Na$_{3}$Mg$_{2}$FeO$_{6}$ (C2/m) was studied in HSE06, where its calculated smallest direct band-gap energy E$_{g}$,dir equals 2.79 eV.
RuI$_{3}$Br (P2$_{1}$/m) was studied in HSE06, where its calculated smallest direct band-gap energy E$_{g}$,dir equals 0.93 eV.
Ra$_{2}$SnO$_{4}$ (I4/mmm) was studied in HSE06, where its calculated smallest direct band-gap energy E$_{g}$,dir equals 4.22 eV, its calculated E$_{gap}$ with SO coupling equals 3.79 eV and its calculated E$_{g}$^dir (with SOC) equals 4.10 eV.
ScAm2TaO6 (P21/c) was studied in HSE06, where its calculated smallest direct band-gap energy E$_{g}$,dir equals 1.30 eV.
Within HSE06, Sr2Al2O5 (Ima2) is found to have a calculated smallest direct band-gap energy E$_{g}$,dir of 4.57 eV and a calculated E$_{gap}$ with SO coupling of 4.57 eV.
Cs$_{4}$AgIBr$_{2}$ (P2/m) was studied in r2SCAN+rVV10, where its calculated smallest direct band-gap energy E$_{g}$,dir equals 2.40 eV and its calculated E$_{gap}$ with SO coupling equals 2.28 eV.
Within r2SCAN, SrNb2O6 (P-31m) is found to have a calculated smallest direct band-gap energy E$_{g}$,dir of 4.22 eV. Experiment gives SrNb2O6 (P21/c) a band gap of 4.18 eV (powder, UV-vis diffuse reflectance absorption edge).
SnO(SO$_{4}$) (C2/c) was studied in r2SCAN, where its calculated smallest direct band-gap energy E$_{g}$,dir equals 3.76 eV and its calculated E$_{gap}$ with SO coupling equals 3.75 eV.
Within r2SCAN+rVV10, NaInSb4 (C2) is found to have a calculated smallest direct band-gap energy E$_{g}$,dir of 1.29 eV.
NaLiY2F8 (Cmcm) was studied in HSE06, where its calculated smallest direct band-gap energy E$_{g}$,dir equals 9.60 eV and its calculated E$_{gap}$ with SO coupling equals 9.59 eV.
C$_{24}$H$_{38}$Si$_{2}$ (P-1) was studied in HSE06, where its calculated smallest direct band-gap energy E$_{g}$,dir equals 3.65 eV and its calculated E$_{gap}$ with SO coupling equals 3.65 eV.
BiCuTe2 (P3m1) was studied in HSE06, where its calculated smallest direct band-gap energy E$_{g}$,dir equals 1.08 eV, its density ρ equals 7.37 g/cm^3 and its decomposition energy ΔE$_{d}$ (compound minus competing phases) equals 11 meV atom⁻¹.
Within HSE06, CoWO3F2 (Cmcm) is found to have a calculated smallest direct band-gap energy E$_{g}$,dir of 3.96 eV and a calculated E$_{gap}$ with SO coupling of 3.93 eV.
CdGaON (Pca2$_{1}$) was studied in HSE06, where its calculated smallest direct band-gap energy E$_{g}$,dir equals 1.67 eV, its calculated E$_{gap}$ with SO coupling equals 1.66 eV, its density ρ equals 6.56 g/cm^3 and its decomposition energy ΔE$_{d}$ (compound minus competing phases) equals 114 meV atom⁻¹.
NaGd2RuO6 (P21/c) was studied in r2SCAN, where its calculated smallest direct band-gap energy E$_{g}$,dir equals 1.49 eV.
Cr$_{2}$(PO$_{4}$)$_{3}$ (R-3c) was studied in HSE06, where its calculated smallest direct band-gap energy E$_{g}$,dir equals 0.12 eV.
Within HSE06, corrected for spin-orbit coupling, double perovskite strontium yttrium tantalate is found to have a calculated smallest direct band-gap energy E$_{g}$,dir of 5.52 eV. Measurements on it find an optical gap of 4.7 eV (at room temperature, from the onset of optical absorption).
Sc2PuBr6 (C2/m) was studied in r2SCAN+rVV10, where its calculated smallest direct band-gap energy E$_{g}$,dir equals 0.36 eV and its calculated E$_{gap}$ with SO coupling equals 0.37 eV.
Within HSE06, Nb$_{2}$Si$_{2}$O$_{8}$(SO$_{4}$) (Cc) is found to have a calculated smallest direct band-gap energy E$_{g}$,dir of 4.88 eV and a calculated E$_{gap}$ with SO coupling of 4.81 eV.
Within HSE06, Li2NiO2 (P-3m1) is found to have a calculated smallest direct band-gap energy E$_{g}$,dir of 5.34 eV.
C$_{28}$H$_{32}$CdO$_{9}$ (C2) was studied in HSE06, where its calculated smallest direct band-gap energy E$_{g}$,dir equals 3.75 eV and its calculated E$_{gap}$ with SO coupling equals 3.74 eV.
Within HSE06, SrGeO$_{2}$S (Cmcm) is found to have a calculated smallest direct band-gap energy E$_{g}$,dir of 4.21 eV and a calculated E$_{gap}$ with SO coupling of 4.20 eV.
Within HSE06, Cs$_{5}$AgSb$_{2}$ (R-3m) is found to have a calculated smallest direct band-gap energy E$_{g}$,dir of 1.90 eV, a calculated E$_{gap}$ with SO coupling of 1.48 eV and a calculated E$_{g}$^dir (with SOC) of 1.85 eV.
Ca2ScWO6 (P21/c) was studied in HSE06, where its calculated smallest direct band-gap energy E$_{g}$,dir equals 1.19 eV.
Within HSE06, HgCoPuO6 (P-31c) is found to have a calculated smallest direct band-gap energy E$_{g}$,dir of 2.01 eV.
CsBa$_{2}$Co$_{2}$F$_{11}$ (I-4m2) was studied in HSE06, where its calculated smallest direct band-gap energy E$_{g}$,dir equals 4.14 eV.
Within HSE06, C$_{15}$H$_{17}$ClCuN$_{2}$O$_{2}$ (P-1) is found to have a calculated smallest direct band-gap energy E$_{g}$,dir of 3.00 eV.
rhodium(III) sulfide (Rh$_{2}$S$_{3}$) (Pbcn) (r2SCAN-optimized structure) was studied in HSE06, where its calculated smallest direct band-gap energy E$_{g}$,dir equals 1.15 eV. As measured, Rh2S3 (Pbcn) has a band gap of 0.8 eV (300 K, thermal activation).
Within r2SCAN, Li$_{2}$Ba$_{2}$NpS$_{5}$ (C2/m) is found to have a calculated smallest direct band-gap energy E$_{g}$,dir of 1.57 eV and a calculated E$_{gap}$ with SO coupling of 1.27 eV.
the promethium terbium indium selenide Pm2TbIn3Se6 (C2/m, #12) was studied in HSE06 (remark: 4f levels left out), where its calculated smallest direct band-gap energy E$_{g}$,dir equals 1.72 eV.
ordered TlI$_{0.2}$Br$_{0.8}$ (I4/mmm) was studied in HSE06, where its calculated smallest direct band-gap energy E$_{g}$,dir equals 2.26 eV, its calculated E$_{gap}$ with SO coupling equals 1.99 eV and its calculated E$_{g}$^dir (with SOC) equals 1.99 eV.
Within HSE06, the thallium mercury uranium bromide TlHg2UBr6 (Fm-3m, #225) is found to have a calculated smallest direct band-gap energy E$_{g}$,dir of 1.64 eV.